We ran DFT (r2SCAN) on K2PtC2(11-20) surface (space group P-3m1) (film thickness 5.1 Å) and found that its surface energy per unit area is 0.3 J/m2. We ran PET-MAD-S 1.6 (machine-learned potential) on MgBe2N2 (space group P-3m1) and found that its mean atomic volume is 8 Å³/atom. In the lab, it shows a volume of 7.70 Å³/atom (diffraction). When ScRh3B2 (space group P-62m) (nonmagnetic calculation) is calculated with DFT (r2SCAN), the enthalpy of formation is -0.7 eV per atom. We ran hybrid DFT (HSE06) on KCu3Te2 (space group C2/m) and found that its calculated band gap E_g is 1.1 eV. We ran r2SCAN+rVV10 on K2PdBi (space group Cmcm) and found that its net transport spin polarization along the majority-spin direction is -17 %, its Fermi velocity (RMS average) is 2.68 10⁵ m/s, its lowest intraband plasma frequency over all polarization directions is 0.65 eV, its resistivity scaling figure of merit ρ_0 × λ is 37.8 10⁻¹⁶ Ω m², its resistivity–mean free path product along the most favorable axis is 24.6 10⁻¹⁶ Ω m² and its worst-axis ρλ product is 260.1 10⁻¹⁶ Ω m². When Cu3Au-type Pt3Sn (at p = 2 GPa) is calculated with DFT (PBEsol), the lattice constant a is 3.995 Å, the density is 18.33 g/cc, the average nearest-neighbour interatomic distance is 2.825 Å, the shortest Sn–X distance (X in the first shell) is 2.825 Å, the maximum first-shell bond length around tin is 2.825 Å and the relative volume change is -0.848 %. In the lab, Pt3Sn (ordered Cu3Au type, Pm-3m) at ambient pressure shows a = 3.993 Å. When Rh6InGe4 (space group P-6m2) is calculated with DFT (PBE), the density is 9.89 g/cc, the E_compound − E_competing phases is 21 meV atom⁻¹, the cohesive energy is 5.16 eV per atom and the N(E_F) is 0.44 per eV per atom. When ThOF2 (space group P21/m) is calculated with DFT (r2SCAN), the calculated smallest direct gap is 5.79 eV. We ran r2SCAN+rVV10 on bütschliite K2Ca(CO3)2 and found that its bulk modulus B_0 is 58 GPa. In the lab, it shows a bulk modulus of 48.8 GPa (single crystal, 298 K, single-crystal synchrotron XRD in helium to 6 GPa). We ran DFT-LDA on TiRuIrAl (space group F-43m) and found that its min. optical phonon freq. at Γ (imag. as negative) is 219.3 cm-1. When a sheet of CeZrO2S2 (space group R3m) (1 layer) is calculated with SevenNet-l3i5+D3(BJ) (machine-learned potential), the cleavage energy is 0.3 J/m2. When MoAg (space group Pmma) is calculated with DFT (PBEsol), the min. optical phonon freq. at Γ (imag. as negative) is -106.2 cm-1. When CaSiO3 (space group R-3c) (same cell size and shape as CaCO3) is calculated with DFT (PBEsol), the average nearest-neighbour interatomic distance is 1.696 Å and the mean distance between the silicon site and the 3 closest atoms is 1.564 Å. When Mg2SiGeO6 (space group R3) is calculated with DFT (PBEsol), the m_e* is 0.40 m₀. We ran r2SCAN+rVV10 on ZrS3 (space group P21/m) (+1% equibiaxial strain in (001)) and found that its calculated E_g (direct) is 1.579 eV. When unstrained ZrS3 (ZrSe3 type, P21/m) is measured, the smallest direct gap is 2.57 eV (single crystal, E perpendicular to b, optical absorption). We ran PW91 on AgSn2 (space group Fm-3m) (same cell size and shape as PtSn2) and found that its calculated band gap E_g is 0.0 eV. We ran r2SCAN+rVV10 on BaAg2Sb2 (space group I4/mmm) and found that its lowest optical phonon frequency at Γ is -56 cm-1 and its highest Γ-point phonon frequency without LO–TO splitting is 157 cm-1. We ran hybrid DFT (HSE06) on MgZnAs4 (space group F222) and found that its calculated smallest direct gap is 1.73 eV, its density is 4.74 g/cc and its E_compound − E_competing phases is 48 meV atom⁻¹. When Ru2CuAl (space group Fm-3m) is calculated with optB88-vdW, the density of electronic states g(E) within roughly 0.2 eV on either side of the Fermi level is 1.201 states/eV per atom and the average band velocity magnitude at E_F is 3.592 10⁵ m/s. When zinc-blende CdTe (space group F-43m) is calculated with DFT-LDA, the mean atomic volume is 33 Å³/atom. Experimentally, CdTe (F-43m) has a volume of 34.01 Å³/atom (diffraction). We ran CHGNet 0.3.0 (machine-learned potential) on GaAlN2 (space group P3m1) (uniaxial strain ∥ [0001]: +1%) and found that its elastic strain energy is 0.822 meV atom⁻¹ and its σ (uniaxial, tension positive) is 2.401 GPa. When Rb2PtP2 (space group Cmcm) is calculated with r2SCAN+rVV10, the enthalpy of formation is -0.4 eV per atom. We ran hybrid DFT (HSE06) on TlAgMgCl6 (space group P312) and found that its calculated smallest direct gap is 2.46 eV. We ran DFT (r2SCAN) on cubic double perovskite Ba2MgWO6 and found that its electronic dielectric permittivity ε_el (r2SCAN meta-GGA) is 4.22.